DFT results

monoclinic ordered RbBr₀.₄Cl₀.₆ [C2/m, No. 12]
functional: r²SCAN + spin-orbit coupling
valence-band spin splitting Δv: 0.00 meV
spin-splitting coefficient αVB: 0.00 eV Å
spin splitting ΔCB: 0.00 meV
conduction-band spin-splitting coefficient α: 0.00 eV Å

monoclinic Ni₅AgCo₂ [P2, No. 3], +1.5% biaxial strain in the (001) plane, other dimensions held
functional: PBEsol
net spin moment: 0.8 Bohr magnetons per atom

triclinic Ag₃Cr(NH₃)₆(CN)₆·2H₂O [P-1, No. 2]
functional: r²SCAN+rVV10
relative change in magnetic moment per unit volumetric strain, (dM/M)/(dV/V): 0.02
bulk modulus B: 19.0 GPa

2H-YCuO2 [P63/mmc], at 300 K
functional: r2SCAN
lattice thermal conductivity along the a axis: 20 W/m-K
b-direction phonon thermal conductivity kph: 20 W/m-K
c-axis lattice thermal conductivity: 28 W/m-K

orthorhombic GeSi₂O₆ [Pnma, No. 62], (100)-oriented surface, against: GaAs
functional: HSE06, as a correction to r²SCAN+rVV10
surface ionisation potential at the HSE06 level: 9.61 eV
surface HSE06 electron affinity: 3.58 eV

CsTmZnSe3 [Cmcm], Tm vacancy
functional: r²SCAN+rVV10 with HSE06 band edges
remark: further charges may be stable; 4f levels left out
(+/-) thermodynamic transition level above the valence band edge: 0.72 eV
(+/-) thermodynamic transition level below the conduction band edge: 2.35 eV
(2-/3-) thermodynamic transition level above the valence band edge: 1.61 eV
(2-/3-) thermodynamic transition level below the conduction band edge: 1.46 eV

C15 TaV2 [Fd-3m]
functional: LDA
atomic volume: 14 A^3/atom
experiment: volume = 15.29 Å³/atom (diffraction)

Sc2Zn3Ga [Fmmm]
functional: r2SCAN
Bader partial charge averaged over Sc sites: 1.49 e
Bader partial charge averaged over Zn sites: -0.68 e
Bader partial charge averaged over Ga sites: -0.93 e

tetragonal GaCu₄Y₅ [P4/mmm, No. 123]
functional: HSE06
calculated bandgap: 0.0 eV

Zr3N4 [Fd-3m], at 600 K
functional: r2SCAN
third-order anharmonic force in classically sampled thermal configurations as a percent of the harmonic force: 19
percentage contribution of four-phonon processes to the scattering of heat-carrying phonons: 13
tunnelling contribution as a percentage of thermal conductivity: 18

trigonal WIn₂O₆ [P321, No. 150], (10-11)-oriented surface
functional: r2SCAN
surface energy γ: 1.0 J/m²

hexagonal W₂Hf₃Si₃B [P6₃/mcm, No. 193], (10-10)-oriented surface
functional: r2SCAN
WF: 4.8 eV